DFT results

SnHgSr (space group P6<sub>3</sub>mc) by r2SCAN meta-GGA → atomic volume 29 A^3/atom
SeS<sub>2</sub> (selenium disulphide) (space group P-3m1) by r²SCAN+D3(BJ) → atomic volume 21 A^3/atom
Pt<sub>6</sub>Rh<sub>2</sub>Hf (space group P-31m) by r2SCAN meta-GGA → atomic volume 15 A^3/atom
AgPd<sub>4</sub>S (space group C2/c) by r2SCAN meta-GGA → atomic volume 16 A^3/atom
HfSc2PdCu2Zn3 (space group Amm2) by r2SCAN meta-GGA → atomic volume 16 A^3/atom
Cr<sub>2</sub>WO<sub>8</sub> (space group P-3m1) by r²SCAN+rVV10 → atomic volume 13 A^3/atom
Li<sub>2</sub>PtH<sub>6</sub> (lithium hexahydridoplatinate(IV)) (space group Fm-3m), -1% uniaxial strain parallel to [110] by HSE06 hybrid DFT → atomic volume 8 A^3/atom
CrTaSi<sub>2</sub> (space group Pbam) by r2SCAN meta-GGA → atomic volume 14 A^3/atom
Cs<sub>2</sub>TeI<sub>4</sub> (space group I4/mmm) by r²SCAN+D3(BJ)-ATM → atomic volume 52 A^3/atom
IrNaRb<sub>2</sub>O<sub>6</sub> (space group Fm-3m) by r2SCAN meta-GGA → atomic volume 15 A^3/atom
Ga<sub>6</sub>PdY (space group P4/mmm) by r2SCAN meta-GGA → atomic volume 18 A^3/atom
YFeScCrN4 (space group Cmc21) by r2SCAN meta-GGA → atomic volume 11 A^3/atom
chloranil (C<sub>6</sub>Cl<sub>4</sub>O<sub>2</sub>) by HSE06+D3 → atomic volume 18 A^3/atom; vs measured: volume = 17.01 Å³/atom (100 K, diffraction)
ScAgZn6 (space group Amm2) by r2SCAN meta-GGA → atomic volume 16 A^3/atom
Cu<sub>2</sub>SrBa<sub>2</sub> (space group P4/mbm) by r2SCAN meta-GGA → atomic volume 35 A^3/atom
Zr<sub>5</sub>HfC<sub>6</sub> (space group C2/m) by DFT (PBEsol) → atomic volume 13 A^3/atom